Simulation summary

## hcp yttrium [No. 194], (112̄0)-plane biaxial strain: -0.75%
r2SCAN results
average volume per atom: 33.1 Å³/atom
lab value: unstrained Y (P63/mmc): volume = 33.18 Å³/atom (diffraction)

## Ba2TiSiO6 [P21/m]
r2SCAN+U results
computed minimum direct band gap: 4.20 eV

## AlNbC2 [P3m1]
PBEsol results
elastic Debye temperature θD: 551.6 K

## zirconium monocarbide (ZrC) [No. 225], at the lattice parameters of TiC
PBEsol results
room-temperature resistivity: 5.0 μΩ cm
lab value: unstrained ZrC (cubic (A1), Fm-3m): resistivity = 42 μΩ cm

## HgAuBr₃ [No. 9]
r2SCAN+rVV10 results
density ρ: 7.10 g cm⁻³
decomposition energy ΔEd (compound minus competing phases): 72 meV per atom
cohesive energy of the solid: 2.10 eV per atom

## Sr₂Au₉ [No. 47]
PBEsol results
density ρ: 13.64 g cm⁻³
DOS(EF): 0.28 per eV per atom

## baddeleyite-type tantalum oxide nitride
r2SCAN results
density ρ: 10.95 g cm⁻³
decomposition energy ΔEd (compound minus competing phases): -53 meV per atom
cohesive energy of the solid: 7.37 eV per atom

## TlGeSbO6 [P312]
r2SCAN+rVV10 results
average volume per atom: 11.8 Å³/atom

## ZrNbC2 [P4/mmm], 1 + 1 superlattice
PBEsol results
basal-plane resistivity due to electron-phonon scattering at 300 K: 23.32 μΩ cm
ρc (phonon-limited, 300 K): 16.43 μΩ cm
λe-ph: 0.632
electronic MFP λe (T = 300 K): 5.506 nm
lab value: Zr0.5Nb0.5C (alloy, Fm-3m): resistivity = 68 μΩ cm (before irradiation)

## Zr₅RhSb₃ [No. 193]
PBE results
formation energy from the elements: -0.74 eV per atom

## B4 zinc(II) oxide, (0001) plane strained biaxially by +2%, remaining dimensions unchanged
AM05 results
conduction-band effective mass: 0.14 mₑ
lab value: unstrained ZnO (wurtzite, P63mc): electron mass = 0.24 m_e

## tetragonal barium dioxide [No. 139], under 7.5 GPa
PBEsol results
computed band gap Eg: 2.06 eV

## corundum-type vanadium trioxide [No. 167]
HSE06 results
computed band gap Eg: 1.67 eV
lab value: V2O3 (phase not stated): band gap = 0.6 eV (approximate, insulating phase below about 150 K)

## Pb₂PdTeO₆ [No. 148]
r2SCAN results
net magnetic moment μ: 0.00 μ_B/atom

## Ru₃Al [No. 223]
r2SCAN results
remark: doubtful
mean density of states in a window of roughly ±0.2 eV centred on EF: 1.122 states/eV per atom

## manganese(IV) oxide (MnO₂) [No. 60], start: r²SCAN
G₀W₀@r2SCAN results
energy separation between spin-up and spin-down conduction band edges from one-shot GW on r2SCAN: 0.00 eV
exchange splitting of the valence band maximum from G₀W₀ on top of r²SCAN: 0.00 eV

## TaNBr [No. 59]
r2SCAN+rVV10 results
lowest of the three principal plasma energies: 0.29 eV
fraction of incident solar radiation absorbed by a flat surface: 57 %
localised surface plasmon Q factor (−ε1/ε2) for 633 nm light: 0.00
optical reflectivity at a wavelength of 633 nm: 46 %

## HfTi₃C₄ [No. 123]
PET-MAD-S 1.6 (machine-learned potential) results
formation energy from the elements: -1.03 eV per atom

## β-NaFeO2-type cadmium germanium nitride
r2SCAN results
bulk modulus K: 162 GPa

## Ta₂N₃ [No. 115]
LDA results
density ρ: 13.54 g cm⁻³
DOS(EF): 0.20 per eV per atom

## NiCrO(PO₄) [No. 15], transition: Curie
r2SCAN+U fit to orders, Monte Carlo results
Curie temperature from energy mapping: 31 K

## NaCl-type calcium sulphide, under uniaxial strain of -2% in the [001] direction
PBE0@PBE results
computed smallest valence-to-conduction band gap at the same k-point: 5.044 eV
lab value: unstrained CaS (Fm-3m): smallest direct gap = 5.3 eV

## LaAcCrS₄ [No. 107], double counting: following, kelvin: 600
PBEsol+DMFT at 600 K results
magnetic-ion share of the DMFT DOS at the gap edge where that share is smaller (0 if gapless or if a wide band sets the gap): 0.0 %

## RuNbN₂ [No. 164]
PET-MAD-S 1.6 (machine-learned potential) results
formation energy from the elements: -0.19 eV per atom